According to r²SCAN, Se1 Zr2 (P6$_{3}$/mmc) has a Zr 4d partial density of states at the Fermi level per eV per Zr atom of 0.65 and a Se 4p partial density of states at the Fermi level per eV per Se atom of 0.014. At the r²SCAN level, Cu3 In3 O8 (P2$_{1}$/c) shows a phonon cut-off frequency ν$_{max}$ of 684 cm⁻¹, a frequency of the highest longitudinal optical (LO) mode at the Γ point of 665 cm⁻¹, a mean phonon frequency of 337 cm⁻¹, a Debye temperature Θ$_{D}$ based on the mean phonon frequency ⟨ω⟩ of 646 K, a widest phononic band gap of 0 cm⁻¹ and a vibrational zero-point energy of 62.6 meV/atom. At the MS2 level, CdSiSbAs (I212121) (remark: doubtful: it includes the strain energy of another functional's geometry) shows a heat of formation of 0.04 eV atom⁻¹. According to r2SCAN+rVV10, Te5 Ti1 (Cmcm) has a shortest Te–Te bond length of 2.71 Å and a shortest Ti–Te distance of 2.87 Å. Measurements on BaO (Fm-3m) find an electronic permittivity of 3.83 (rocksalt). At the r2SCANh level, B1 BaO shows a high-frequency dielectric constant ε$_{∞}$ of 3.71, a min. optical phonon freq. (Γ point) of 110 cm⁻¹ and a maximum zone-center phonon frequency with LO-TO splitting of 412 cm⁻¹. At the r2SCAN+rVV10 level, As2 Ca2 Cd1 (Cmc2$_{1}$) shows a Ca RMS displacement per axis at 298 K of 0.113 Å, a Cd RMS displacement per axis at 298 K of 0.105 Å and an As RMS displacement per axis at 298 K of 0.102 Å. According to r²SCAN, ordered Ca$_{2}$Zn$_{0.5}$Cd$_{0.5}$ (P4/nmm) (remark: doubtful: it includes the strain energy of another functional's geometry) has a heat of formation of -0.21 eV atom⁻¹. At the r²SCAN level, Be9 Cu2 Sn1 Te12 (P-42m) shows a cell volume per atom of 24.1 A^3/atom. At the HSE12s level, NaCuHgSiS4 (I-4) (on the lattice of CuAgHgSiS4) shows a calculated band gap of 2.06 eV. At the r²SCAN level, Bi1 K4 La3 O8 (R-3m) shows a hole effective mass m$_{h}$* in the (001) plane of 1.4 m_e and an effective mass of holes in the c direction of 17 m_e. At the HSE06 level, Sb on the Se site ($\mathrm{Sb_{Se}}$) in Ba1 Sb2 Se4 (P2$_{1}$/c) (4e (0.4, 0.08, 0.4)) (remark: further charges may be stable) shows a (2+/+) level relative to the valence band maximum of 0.09 eV, a (2+/+) level's depth below the conduction band minimum of 1.55 eV, a (+/-) level relative to the valence band maximum of 0.61 eV and a (+/-) level's depth below the conduction band minimum of 1.04 eV. According to r²SCAN, MgFeIr4Ga2 (P4/mmm) has an unscreened Drude plasma energy of 4.59 eV, a minimum unscreened ħω_p over polarizations of 4.03 eV, a ħω of the lowest plasmon of 20.14 eV, a solar absorptance of an opaque sample of 47 %, a visible transmittance T$_{vis}$ at a film thickness of 10 nm of 20 % and a bandwidth of hyperbolic dispersion of 0.00 eV. According to r²SCAN, ordered Cd$_{0.4}$Hg$_{0.6}$Te (R3m) (-2% (0001) biaxial strain) has a ΔE vs. the undeformed cell of 6.549 meV/atom and an average in-plane normal stress (+ tensile, − compressive) of -1.505 GPa. At the r2SCAN+rVV10 with HSE06 band edges level, Er on Sn's site in β-SnS (Cmcm) (remark: By its imaginary polar vibration the perfect crystal would distort at 0 K, and these numbers are for the undistorted form; 4f levels left out) shows a (+/0) level's depth below the conduction band minimum of 0.00 eV. At the r²SCAN level, Ag5 S4 Sb1 (Immm) shows a m$_{e}$* along a of 0.16 m_e, an electron m* (∥ b) of 0.36 m_e and an electron effective mass along c of 42 m_e. Experiment gives SrPbO3 (Pnma) a band gap of 1.76 eV (optical). At the QSGW with the vertex level, orthorhombic SrPbO3 (Pnma) (on the r2SCAN structure) shows a calculated band gap of 2.01 eV. At the r²SCAN level, Y5Mg2Fe2 (Cmce) shows an Y 4d partial density of states at the Fermi level per eV per Y atom of 0.79 and a Fe 3d partial density of states at the Fermi level per eV per Fe atom of 0.51. According to r2SCAN+rVV10, a neutral Sn vacancy in PbSnTe2 (R3m) (Sn-rich) has a formation energy without structural relaxation of 0.93 eV and a change in total magnetic moment of 0.0 μ_B. According to r2SCAN+U, CsGaVF6 (P312) has a shortest Ga–F distance of 1.90 Å, a shortest V–F distance of 2.09 Å and a shortest Cs–F distance of 2.98 Å. According to r2SCAN+U, Ni1 O4 S1 (Cmcm) has a Bader volume averaged over Ni sites of 8.9 Å³, a Bader volume averaged over S sites of 3.5 Å³ and a Bader volume averaged over O sites of 13.0 Å³. According to GGA-PBEsol, a neutral Pd vacancy in PtPdNi2 (P4/mmm) (32-atom cell) has a density of states within about 0.4 eV of the Fermi energy of 1.533 states/eV per atom, a spin polarization near the Fermi level of -44.46 % and a maximum atom-resolved spin moment of 0.789 μ_B. According to r²SCAN, Al1 Ga1 O1 Y4 (Cmcm) has an Y 4d partial density of states at the Fermi level per eV per Y atom of 0.33, a Ga 4s partial density of states at the Fermi level per eV per Ga atom of 0.013, a Ga 4p partial density of states at the Fermi level per eV per Ga atom of 0.24, an Al 3p partial density of states at the Fermi level per eV per Al atom of 0.30 and an O 2p partial density of states at the Fermi level per eV per O atom of 0.020. At the r²SCAN level, YZn2Ge2 (Cmcm) shows an Y 4d partial density of states at the Fermi level per eV per Y atom of 0.45, a Zn 3d partial density of states at the Fermi level per eV per Zn atom of 0.005, a Ge 4s partial density of states at the Fermi level per eV per Ge atom of 0.020 and a Ge 4p partial density of states at the Fermi level per eV per Ge atom of 0.28. According to r²SCAN, the (3 1 1) face of Mg2 O4 Pb1 (Fd-3m) has a specific surface energy of 1.54 J/m2. According to r2SCAN+rVV10, P42/mnm V8N(110) on Pm-3m KMgH3(110) (remark: this method failed a lab check: work of separation) has an interface separation energy of 1.73 J/m2. According to PET-MAD-S 1.6 (machine-learned potential), the (0 0 1) face of In2 Ir1 O6 (Pnnm) (thickness t = 8.7 Å) has a specific surface energy of 1.49 J/m2. At the r²SCAN level, Pt1 Sc3 Si3 (C2/m) shows a number of electrons in occupied 3d states per Sc atom of 1.9, a scandium 3d band centre (filled states only, Fermi level at zero) of -2.01 eV, a number of electrons in occupied 5d states per Pt atom of 9.0, a platinum 5d band centre (filled states only, Fermi level at zero) of -4.45 eV, a number of electrons in occupied 3p states per Si atom of 3.2 and a silicon 3p band centre (filled states only, Fermi level at zero) of -3.44 eV. According to r²SCAN, cubic CdIn$_{2}$S$_{4}$ has a negative of the reaction energy for O$_{2}$ uptake of 3.84 eV per molecule and a first-step gravimetric O$_{2}$ capacity of 40.8 %. According to r2SCAN+rVV10 with HSE06 band edges, a Si-on-P substitution ($\mathrm{Si_{P}}$) in Ba3 P4 Sn2 (P2$_{1}$/c) (4e (0.47, 0.07, 0.28)) (remark: further charges may be stable) has a (0/-) level relative to the valence band maximum of 0.61 eV and a (0/-) level's depth below the conduction band minimum of 0.74 eV. At the r²SCAN level, Au1 In2 La1 Pt1 (P4/nmm) shows a small-sphere absorption in water over the 400–700 nm range of 24 μm²/μm³ and a small-sphere absorption in water over the 700–1350 nm range of 5.9 μm²/μm³. According to r²SCAN, Ga1 Sb2 Ti6 (P-62m) has a size of the Sb NMR quadrupolar coupling C$_{Q}$ of 71.4 MHz and a maximum antimony nuclear quadrupole resonance (NQR) frequency of 21.4 MHz. According to r²SCAN, Ir1 Rh1 V1 W1 (I-4m2) has a shortest V–Ir distance of 2.71 Å, a shortest V–Rh distance of 2.71 Å and a shortest W–Rh distance of 2.71 Å.